Calculated properties

Formula & Space group & System & measured & Theory & Remark & Result \\
\hline
ZnCl2 & I-42d & - & ZnCl2 (P21/c): volume = 25.10 Å³/atom (diffraction) & PBEsol & - & volume 25.5 Å3/atom \\
monoclinic Nb2S3O & #6 & - & - & r2SCAN+D3(BJ) & - & calculated density 4.464 g/cm3; average nearest-neighbor distance 2.264 Å; a 5.588 Å; b 3.254 Å; unit-cell parameter c 6.303 Å; angle β between the conventional lattice vectors a and c 104.7 ° \\
AgZn3GaS5 & P1 & Ag vacancy, site 1a at 0.5 0.13 0.4 & - & r2SCAN with HSE06 band edges & further charges may be stable & emission linewidth at 300 K for electron capture by the 0 charge state 0.51 eV \\
orthorhombic GaFe14Cr & #65 & - & - & r²SCAN & - & principal component of the electric field gradient at the chromium site 1.61 ×10²¹ V/m²; asymmetry parameter of the electric field gradient at Cr 0.92; modulus of the chromium nuclear quadrupole coupling e²Qq/h 5.85 MHz; frequency of the uppermost Cr NQR line 3.31 MHz; principal component of the electric field gradient at the gallium site 1.72 ×10²¹ V/m²; asymmetry parameter of the electric field gradient at Ga 0.88 \\
In2RuO6 & Pbcn & - & - & r²SCAN & - & volume 12.0 Å3/atom \\
tetragonal Ga2Sc5Ge & #140 & - & - & r²SCAN & - & number of interstitial electrons per formula unit 0.25 \\
tetragonal NiSrOS & #129 & - & - & r²SCAN & - & formation energy from the elements -1.62 eV/atom \\
orthorhombic Ti2CaO4 & #59 & - & - & r2SCAN+U & - & energy separation to the next valence band of the same spin 0.00 eV \\
rhombohedral Al2Zn2Cu3 & #166 & - & - & r²SCAN & - & principal component of the electric field gradient at the zinc site 3.03 ×10²¹ V/m²; asymmetry parameter of the electric field gradient at Zn 0.00; modulus of the zinc nuclear quadrupole coupling e²Qq/h 8.95 MHz; frequency of the uppermost Zn NQR line 2.68 MHz; principal component of the electric field gradient at the aluminum site -1.39 ×10²¹ V/m²; asymmetry parameter of the electric field gradient at Al 0.00 \\
tetragonal Sr4SeBr6 & #137 & - & - & r2SCAN+rVV10 & - & principal component of the electric field gradient at the strontium site -5.77 ×10²¹ V/m²; asymmetry parameter of the electric field gradient at Sr 0.03; modulus of the strontium nuclear quadrupole coupling e²Qq/h 42.6 MHz; frequency of the uppermost Sr NQR line 7.09 MHz; principal component of the electric field gradient at the selenium site 1.89 ×10²¹ V/m²; asymmetry parameter of the electric field gradient at Se 0.00 \\
cubic Zn4B6O13 & #217 & zinc vacancy defect (v_Zn), at the defect's most favorable μ limit & - & r2SCAN with HSE06 band edges & - & formation energy E_f of the defect with charge +2 for a Fermi level at the top of the valence band 2.02 eV; formation energy E_f of the defect with charge +1 for a Fermi level at the top of the valence band 2.73 eV; formation energy E_f of the defect with charge 0 for a Fermi level at the top of the valence band 4.15 eV; formation energy E_f of the defect with charge -1 for a Fermi level at the top of the valence band 5.17 eV; formation energy E_f of the defect with charge -2 for a Fermi level at the top of the valence band 7.80 eV \\
cubic ZnMgSi & #216 & - & - & r²SCAN & - & absorption cross section per unit volume of a small sphere in water from 400 to 700 nm 3.7 μm²/μm³; absorption cross section per unit volume of a small sphere in water from 700 to 1350 nm 0.06 μm²/μm³ \\
Ti2CoAs & P21/m & - & - & r²SCAN & - & bulk elastic modulus 147 GPa \\
monoclinic Cr2CoSe4 & #12 & - & - & r2SCAN+DMFT at 600 K with no U on the anions and a fixed double counting & as a metal, which may be false & DMFT luminous transmittance of a 10 nm thick metallic film 35 %; E_g from paramagnetic DMFT optics 0.0 eV; DMFT optical conductivity integrated up to 0.5 eV, normalized to the band-structure value 55 %; α(5000 nm) from DMFT 17.4 per μm; R(5000 nm) from DMFT 75 %; flat-surface solar absorptivity calculated by DMFT 56 % \\
orthorhombic Co2SrSi2 & #63 & - & - & r²SCAN & - & net magnetic moment μ 0.00 μ_B/atom \\
tetragonal PtRh2Y3 & #123 & - & - & PET-OMAD-S (machine-learned potential) & - & volume 19.7 Å3/atom \\
Cr1.5Mn0.5B & #140 & random-alloy phase & - & r²SCAN & - & mixing energy 8.4 meV per atom; solid-solution interaction parameter W 0.067 eV per shared site; calculated density 6.90 g/cm3; excess volume relative to Vegard's law 1.2 % \\
orthorhombic VScO2Br2 & #25 & - & - & HSE06 & - & calculated direct band gap 2.76 eV \\
trigonal SrB2F8 & #164 & - & - & HSE06 & - & ε_∞ 1.86; refractive index 1.37; linear birefringence 0.012; reflectivity below the band gap 0.024; clamped-ion polarisability 7.32 Å³ per formula unit \\
orthorhombic Ru5Si3 & #55 & single rhodium impurity atom & - & r²SCAN & - & E_sol(Rh) -0.63 eV; Rh solution enthalpy at saturation -0.08 eV; change in crystal volume on incorporating a single rhodium impurity 0.3 Å3 \\
I-42d ZnSnAs2(110) on F-43m InAs(110) & - & - & - & HSE06 & not checked against measurements & hole barrier from the film into the substrate 0.07 eV; electron barrier from the substrate into the film 0.44 eV \\
SrWN3 & P1 & - & - & r²SCAN & - & frequency of the highest phonon mode 1014 cm-1; zone-center wavenumber ν_LO of the highest longitudinal mode 982 cm-1; average phonon frequency ⟨ω⟩ 380 cm-1; Debye temp. (from avg. phonon frequency) 729 K; width of the largest phonon bandgap 53 cm-1; zero-point vibrational energy 70.7 meV per atom \\
tetragonal ordered GaSb0.5P0.5 & #115 & - & - & r2SCAN+rVV10 & - & stiffness coefficient c11 136 GPa; stiffness coefficient c12 22.8 GPa; stiffness coefficient c13 48.5 GPa; stiffness coefficient c33 113 GPa; stiffness coefficient c44 53.4 GPa; stiffness coefficient c66 30.7 GPa \\
orthorhombic GaCaSr & #62 & - & - & r²SCAN & - & closest Sr–Ga contact distance 3.42 Å \\
trigonal InSiTe3 & #162 & scheme: MBD-FI, parts: layers & - & HSE06 without dispersion (on r2SCAN+rVV10's structures) & - & exfoliation energy E_exf at the HSE06 level with no vdW term 0.1 meV/Å² \\
orthorhombic PbS & #63 & - & - & r2SCAN+rVV10 & - & E_exf per unit area 29.1 meV/Å²; non-dispersion part of the exfoliation energy 12.1 meV/Å² \\
tetragonal ordered LiTiPtAl0.25Ga0.75 & #107 & - & - & PET-OMAD-S (machine-learned potential) & - & formation energy from the elements -0.52 eV/atom \\
orthorhombic Mo5WV2Nb & #36 & - & - & r²SCAN & - & plasma frequency 6.22 eV; root mean square (RMS) electron velocity on the Fermi surface 6.81 ×10⁵ m/s; ρ·λ 9.30 ×10⁻¹⁶ Ω m²; lowest Drude plasma frequency 5.84 eV; Drude plasma energy (maximum over directions) 6.80 eV; best-axis ρλ 7.92 ×10⁻¹⁶ Ω m² \\
rock-salt RbBr & - & - & - & r2SCAN+rVV10 & - & mean Bader basin volume V_Bader of Rb 29.7 Å3; mean Bader basin volume V_Bader of Br 48.9 Å3 \\
MgAgAu2Zn2 & P-3m1 & - & - & r²SCAN & - & reflectance at 450 nm 71 %; reflectance at 550 nm 83 %; reflectance at 633 nm 86 %; reflectance at 650 nm 86 % \\
I-4 ZnIn2Te4(100) on F-43m ZnTe(110) & - & - & - & r2SCAN+rVV10 & - & interfacial work of separation 0.208 J/m^2; shortest interatomic distance across the interface 2.60 Å; interface dipole (ID) 0.473 eV \\
Y-SnCsI3 & - & - & - & r2SCAN+D3 & - & formation energy from the elements -1.07 eV/atom \\